First-principles data

SrZn2Ge2 (I4/mmm)
functional: r2SCAN+rVV10
E_f: -0.43 eV/atom

K2BaPo2 (P-3m1)
functional: r2SCAN+rVV10
density ρ: 4.61 g/cm3
signed distance to the hull of all other phases (positive above): 48 meV per atom
cohesion energy: 3.13 eV/atom

Li2TeO3 (C2/c), two-dimensional crystal, 1 layer
functional: PBE+D3(BJ)
cleavage energy E_cl: 0.42 J/m²

YCoB4 (Pbam)
functional: a learned potential, quasi-harmonic to first order, on a structure that the potential relaxed and DFT didn't
orientationally averaged coefficient of linear thermal expansion α at 300 K from a machine-learned interatomic potential: 6.6 10⁻⁶/K
linear thermal expansivity α averaged over 300–1000 K with a machine-learned force field: 8.5 10⁻⁶/K
Grüneisen γ (300 K, ML potential): 1.41
thermal pressure coefficient at 300 K from a machine-learning potential: 4.03 MPa/K
lattice thermal expansion coefficient (1/a)(da/dT) at 300 K with an ML potential: 4.7 10⁻⁶/K
linear thermal expansion coefficient along the b axis at 300 K from a machine-learned potential: 4.8 10⁻⁶/K

Li2MnH4 (I4/mmm)
functional: DFT (r2SCAN)
site magnetic moment (max.): 3.49 Bohr magnetons
μ_0M: 0.00 T
energy change from FM to the most stable non-FM ordering: -198.9 meV per magnetic atom

MgCl2 (Pnma), gap: HSE06, wavelength: 589, thickness: 500
functional: r2SCAN+rVV10 with independent particles and HSE06's gap, where absorption reaches 1 per μm
photon energy at which the absorption coefficient reaches 1 μm⁻¹: 6.88 eV

Cd4B6O12S (I-43m)
functional: DFT (r2SCAN)
net magnetization: 0.00 μB per atom

NaTaO3 (R-3)
functional: r2SCAN, of the electrons alone, at long wavelengths
index of refraction (n): 1.872
birefringence δ: 0.318

KGdPd4 (F-43m)
functional: DFT (r2SCAN)
density ρ: 8.99 g/cm3
cohesion energy: 4.00 eV/atom
total DOS at the Fermi energy: 0.44 per eV per atom

WSiC2 (Cm), -0.8% biaxial strain in the (001) plane
functional: DFT-PBEsol
calculated band-gap energy: 0.00 eV

eta-Hf3N2 (R-3m), +1% biaxial strain in the (0001) plane
functional: DFT (r2SCAN)
volume per atom: 14.0 Å³ per atom

c-BN, -3% biaxial strain in the (110) plane, other dimensions held
functional: DFT-PBE
calculated band-gap energy: 4.19 eV
measured: unstrained BN (cubic, F-43m): band gap 6.0 eV

WOCl4 (I4)
functional: DFT (r2SCAN)
E_f: -1.39 eV/atom
measured: formation enthalpy -1.169 eV/atom

HfSnS3 (Pnma)
functional: DFT (r2SCAN)
volume per atom: 24.7 Å³ per atom
measured: volume 23.42 Å³/atom (diffraction)

MnAlSb2O6 (P-1)
functional: r2SCAN+rVV10
density ρ: 4.89 g/cm3

AgIBr (P-1)
functional: DFT (r2SCAN)
lowest plasma energy ħω_p over all polarisations: 0.53 eV
solar absorptance α_s (flat surface): 58 %
localised surface plasmon Q factor (−ε_1/ε_2) for 633 nm light: 0.98
reflectivity at 633 nm: 47 %
visible light transmittance of a film 10 nm thick: 86 %